Q: What volume of the conventional unit cell has been measured for SrF2 (Fm-3m, 12 atoms per cell, powder X-ray diffraction)?
A: 195.2 Å³.

Task: give the experimental result for EuTe (rock-salt, Fm-3m, Z = 4).
Answer: volume of the conventional unit cell 283.6 Å³

Q: What volume of the conventional unit cell has been measured for Sr5As3H (P63/mcm, Z = 2, diffraction)?
A: 502.8 Å³.

Task: give the experimental result for NbB2 (AlB2 type, P6/mmm, Z = 1, X-ray diffraction).
Answer: volume of the conventional unit cell 27.27 Å³